{"compound": "zinc-blende AlAs", "space_group": "F-43m", "method": "PBE+D3", "direction-averaged hole mass mh (harmonic mean) [m₀]": 0.232}
{"compound": "NiBaTeO6", "space_group": "P312", "system": "ISPIN = 1", "method": "r2SCAN+rVV10", "theoretical density [g/cc]": 5.47, "cohesive energy of the solid [eV atom⁻¹]": 4.66}
{"compound": "Co3Ta3B2P", "space_group": "P-62m", "method": "r²SCAN", "V/N [Å3/atom]": 11.5}
{"compound": "W2IrPt", "space_group": "Pmm2", "method": "PET-OMAD-S (machine-learned potential)", "minimum optical phonon frequency ω_min at the Γ point (imaginary modes negative) [cm-1]": 89.33}
{"compound": "B2AsSb", "space_group": "R3m", "system": "+4.5% biaxial strain in the (11-20) plane", "method": "PBEsol", "a-axis lattice constant [Å]": 3.656, "lattice constant c [Å]": 18.19, "theoretical density [g/cc]": 5.318, "mean NN distance [Å]": 2.166, "shortest B–X distance (X in the first shell) [Å]": 2.128, "longest center-to-vertex distance in the B coordination polyhedron [Å]": 2.374}
{"compound": "Y2(CO3)2(SO4)", "space_group": "C2", "method": "r²SCAN", "theoretical density [g/cc]": 3.13, "energy relative to the most stable decomposition products [meV/atom]": 45, "cohesive energy of the solid [eV atom⁻¹]": 6.00}
{"compound": "indium monoselenide", "space_group": "Pnnm", "method": "r²SCAN", "high-frequency dielectric constant ε∞ (r2SCAN)": 10.73, "measured": "InSe (layered, R3m): electronic permittivity = 7 (along c, reflectivity)"}
{"compound": "AlInBi2Se6", "space_group": "Cm", "method": "optB86b-vdW", "theoretical density [g/cc]": 5.99, "energy relative to the most stable decomposition products [meV/atom]": 74}
{"compound": "nickel trichloride", "space_group": "R-3c", "method": "PBE", "V/N [Å3/atom]": 20.1}
{"compound": "lithium fluoride", "system": "ε = +1.5% along [001], all other strain components zero", "method": "PBEsol", "mean NN distance [Å]": 2.003, "shortest Li–X distance (X in the first shell) [Å]": 2.003, "longest center-to-vertex distance in the Li coordination polyhedron [Å]": 2.033}
{"compound": "ZnMgSe2", "space_group": "P3m1", "method": "PBEsol", "εs": 8.8}
{"compound": "Cr2KF6", "space_group": "P-1", "method": "r2SCAN+U", "theoretical density [g/cc]": 3.18, "energy relative to the most stable decomposition products [meV/atom]": 10}
{"compound": "OsRhLi4O6", "space_group": "C2", "method": "r²SCAN", "largest local moment [Bohr magnetons]": 1.37, "spontaneous magnetization [T]": 0.00, "E(lowest non-FM order) − E(FM) [meV per magnetic atom]": -3}
{"compound": "VMgS2", "space_group": "R-3m", "system": "compare: mixture", "method": "BEEF-vdW", "energy of formation ΔEf at the BEEF-vdW level [eV atom⁻¹]": -1.115, "formation energy uncertainty from the BEEF-vdW ensemble [eV atom⁻¹]": 0.220, "ensemble error estimate for the energy with respect to the mixture of competing phases [meV/atom]": 31, "ensemble probability of stability against decomposition into its competing phases [%]": 0.0}
{"compound": "MoHgLiO4", "space_group": "P-1", "method": "HSE06", "calculated smallest direct gap [eV]": 3.71}
{"compound": "BaLiP7", "space_group": "P-1", "method": "r²SCAN", "V/N [Å3/atom]": 27.5}